At the r2SCAN meta-GGA level, O incorporated on the C sublattice next to a F interstitial defect (O(C)–Fᵢ) in 4H-SiC (remark: at or just beyond a band edge in HSE06) shows an acceptor level (1−/0) above E_v of 2.70 eV. In experiments on NiScSb (F-43m), the band gap is 0.38 eV (Arrhenius fit of resistivity). At the HSE06 hybrid DFT level, NiScSb (P6₃/mmc) shows a computed electronic band gap of 0.0 eV.